Formula; Space group; expt.; Functional; Superconducting critical temperature Tc (anisotropic Migdal–Eliashberg) [K]
orthorhombic PdLi2H3; Immm, No. 71; -; anisotropic Eliashberg theory in PBEsol; 14.4
MgZn2-type Tc2Sc; -; superconducting temperature 10.9 K; anisotropic Eliashberg theory in PBEsol; 20.3